DFT results

crystal  space group  case  experimental value  functional  remark  result
MgB2C2  Cmce  interstitial C  -  r2SCAN with HSE06 band edges  further charges may be stable  unpaired electrons (charge 0) 0.00; unpaired electrons (charge -1) 1; unpaired electrons (charge -2) 0.00
Rb6Au2OF  R-3m, No. 166  -  -  r2SCAN+rVV10  -  colour CIELAB (L*) 30; colour CIELAB (a*) 3; colour CIELAB (b*) -9; colour CIELAB (C*) 9
BaMg2Ga6  Immm, No. 71  -  -  r2SCAN  -  colour CIELAB (L*) 83; colour CIELAB (a*) -2; colour CIELAB (b*) 1; colour CIELAB (C*) 2
Mg5ZnO6  C2/m, No. 12  holes  -  HSE06 + spin-orbit coupling  -  highest power factor over relaxation time (with a coefficient of at least 100 microvolt per K, 300 K) 8.0 ×10¹⁰ W/(m K² s)
CaTeF6  Fm-3m, No. 225  -  -  r2SCAN  has imaginary modes  most imaginary phonon frequency -102 cm-1; highest phonon frequency 579 cm-1
NbV2Sn  Ama2  -  -  r2SCAN  -  plasma frequency 1.88 eV; rms Fermi velocity 1.76 ×10⁵ m/s; resistivity times mean free path 27.0 ×10⁻¹⁶ Ω m²; lowest plasma frequency 1.86 eV; highest plasma frequency 1.92 eV; resistivity times mean free path along best axis 26.0 ×10⁻¹⁶ Ω m²
B11 TiAg  P4/nmm, No. 129  at 300 K  -  r2SCAN  -  cubic forces at classical thermal displacements percent of harmonic 16; four phonon percent of heat carrying phonons scattering 14; tunnelling percent of conductivity 1
EuGe2-type barium disilicide  -  -1.5% biaxial strain in the (0001) plane  unstrained BaSi2 (P-3m1): volume = 25.20 Å³/atom (diffraction)  PBEsol+D3  -  volume 23.7 Å³ per atom
lutetium dodecaboride (110) surface  Fm-3m, No. 225  -  LuB12 (phase not stated): work function = 4.3 eV (compact sample, effective value at 1900 K, thermionic emission)  r2SCAN  -  work function 3.71 eV
MgAu2Zn4  R-3m, No. 166  -  -  r2SCAN  -  width of hyperbolic range 0.00 eV; mean interband ε2 from 800 to 2500 nm 34
CoNiCuGe  F-43m, No. 216  -  -  HSE06  -  computed band gap 0.00 eV
BaCaMgAs2  Cmc2_1, No. 36  -  -  the RPA on formation and cohesion (on r2SCAN's orbitals)  -  cohesive energy by the RPA 3.33 eV per atom; formation energy by the RPA -1.26 eV per atom
Al8Si  I4/mmm, No. 139  -  -  HSE06  doubtful: it includes the strain energy of another functional's geometry  formation energy 0.07 eV per atom
NaBa7Ta16O48  P-31m  -  -  r2SCANh  -  net magnetic moment 0.00 μB per atom
Ba3CaSb2O6  P-3m1  -  -  r2SCAN  -  formation energy -2.39 eV per atom
Rb2CuBr5  I4mm, No. 107  -  -  r2SCAN+rVV10  -  electron density of states mass 6.0 m_e; effective density of conduction states at 300 K 3.7e+20 per cm³; distance to the next conduction band 3.57 eV; hole mass 1.7 m_e; hole density of states mass 6.1 m_e; effective density of valence states at 300 K 3.8e+20 per cm³
LaAg8Zn4  I4/mmm  Zn 2p core level, reference: zinc, in space group 194  -  r2SCAN  -  binding energy from the Fermi level 1021.55 eV; binding energy shift -0.25 eV; initial state part of the shift -0.29 eV; screening part of the shift 0.04 eV
CrMnP2  Pmc21  -  -  r2SCAN  -  quadrupole coupling size (Mn) 24.7 MHz; highest NQR line (Mn) 6.82 MHz
NiCu2Zn3  P-3m1, No. 164  -  -  r2SCAN  -  volume 12.1 Å³ per atom
ZrVSn  P4/nmm, No. 129  on the lattice of ZrTiSn  -  r2SCAN  -  density of states within about 0.2 eV of the Fermi level 0.592 states/eV per atom; Drude plasma energy (mean over directions) 3.061 eV; Drude plasma energy (in the basal plane) 3.446 eV; Drude plasma energy (along c) 2.085 eV; resistivity times mean free path, ρλ (mean over directions) 19.75 10⁻¹⁶ Ω m²; resistivity times mean free path, ρλ (in the basal plane) 15.78 10⁻¹⁶ Ω m²
PtTeSe4  C2/m  F on Se's site, site 4i at 0.13 0 0.35, in the growth that favours it most  -  r2SCAN+rVV10 with HSE06 band edges  -  formation energy with Fermi level at valence band top (charge +1) 0.93 eV; formation energy with Fermi level at valence band top (charge -1) 1.16 eV
hexagonal elpasolite Cs2NaAlF6  R-3m, No. 166  electrons  -  r2SCAN + spin-orbit coupling  -  Seebeck coefficient at 600 K (doping 1e+18 per cm³) -487 μV/K; Seebeck coefficient at 600 K (doping 1e+19 per cm³) -292 μV/K; Seebeck coefficient at 600 K (doping 1e+20 per cm³) -120 μV/K
FeNi2ZnN  P4/mmm  -  -  LDA (VWN)  -  net magnetic moment 0.30 μB per atom
double perovskite Ba2ScTaO6  -  point defect Ta(Sc), in the growth that favours it most  -  r2SCAN with HSE06 band edges  -  formation energy with Fermi level at valence band top (charge +2) -8.11 eV; formation energy with Fermi level at valence band top (charge +1) -3.67 eV
CuSn2S4  Fd-3m, No. 227  -  -  r2SCAN  -  absorption of a small sphere in water (400 to 700 nm) 8.8 μm²/μm³; absorption of a small sphere in water (700 to 1350 nm) 6.5 μm²/μm³
La2AuCuGe2  P-6m2  -  -  LAK  -  volume 24.1 Å³ per atom
La4BiSe3  Pmmm, No. 47  -  -  r2SCAN+rVV10  -  field gradient Vzz (Bi) -5.12 ×10²¹ V/m²; field gradient's asymmetry (Bi) 0.00; quadrupole coupling size (Bi) 52.3 MHz; highest NQR line (Bi) 8.71 MHz
RhPt5 (110) surface  P4/mmm, No. 123  7.8 Å film  -  r2SCAN  -  work function 5.58 eV
K2TeBr4I2  I4/m  +3% biaxial strain in the (001) plane, other dimensions held  -  r2SCAN  -  static dielectric constant 10.0
Cs4AmF10  C2/m, No. 12  -  -  r2SCAN  -  energy above hull 21 meV/atom; cohesive energy 3.80 eV/atom; density 4.70 g/cm³; formation energy with spin-orbit coupling -2.920 eV/atom
V6CN2  P312, No. 149  partner: Cu(111)  -  r2SCAN+rVV10  -  work of adhesion to Cu(111) by r2SCAN+rVV10 3.24 J/m²; wetting ratio with Cu(111) by r2SCAN+rVV10 0.87
ordered Mo0.75W0.25Pt  Fmm2, No. 42  -  -  AM05  -  density of states within about 0.4 eV of the Fermi level 0.683 states/eV per atom